r2SCAN run on Mn₈Si₂B₃ (Pmmn) finished: bulk modulus = 153 GPa
r²SCAN+U run on V₂Ca₄O₉ (P1̄) finished: bulk modulus = 59 GPa
r2SCAN run on ZnNb₄B (P4/mcc) finished: bulk modulus = 187 GPa
r2SCAN run on CrO₂ (Pnma) finished: bulk modulus = 135 GPa; vs experimental value: CrO2 (P42/mnm): bulk modulus = 235 GPa (powder, high-pressure X-ray diffraction)
r²SCAN+U run on spessartine (Al₂Mn₃Si₃O₁₂) finished: bulk modulus = 179 GPa; vs experimental value: bulk modulus = 174.2 GPa (spessartine)
r2SCAN run on Co₂MgLa₆ (C2/m) finished: bulk modulus = 30 GPa
r²SCAN+rVV10 run on SnSr₃Te₄ (Pm3̄m) finished: bulk modulus = 39 GPa
MACE-MPA-0 (machine-learned potential) run on Pt₃Mo (P6₃/mmc) finished: bulk modulus = 269 GPa
r2SCAN run on Ni₃SrSi₂ (P6₃/mmc) finished: bulk modulus = 110 GPa
r2SCAN run on GeO₂ (Pna2₁) finished: bulk modulus = 21 GPa; vs experimental value: GeO2 (rutile, P42/mnm): bulk modulus = 265 GPa (single crystal, isothermal, K' assumed 4, diamond anvil cell XRD)
PET-OMat-S (machine-learned potential) run on Al₆In₂As₇P (P3m1) finished: bulk modulus = 64 GPa
r²SCAN+rVV10 run on HfS₂ (R3̄m) finished: bulk modulus = 38 GPa; vs experimental value: HfS2 (P-3m1): bulk modulus = 31.9 GPa